First-principles data

At the HSE06 level, BaBi₂O₆ in No. 162 shows a theoretical smallest direct band-gap energy Eg,dir of 2.86 eV, a theoretical Eg^SOC of 2.85 eV and a theoretical direct gap Eg,dir with spin-orbit coupling included of 2.87 eV. In experiments on it, the optical gap is 2.6 eV (diffuse reflectance) and the optical gap is 1.93 eV (diffuse reflectance).
According to optB88-vdW, Pb₄Ga₄GeS₁₂ in No. 114 has a theoretical smallest direct band-gap energy Eg,dir of 2.29 eV. Experimentally, it has a band gap of 2.35 eV (optical spectrum).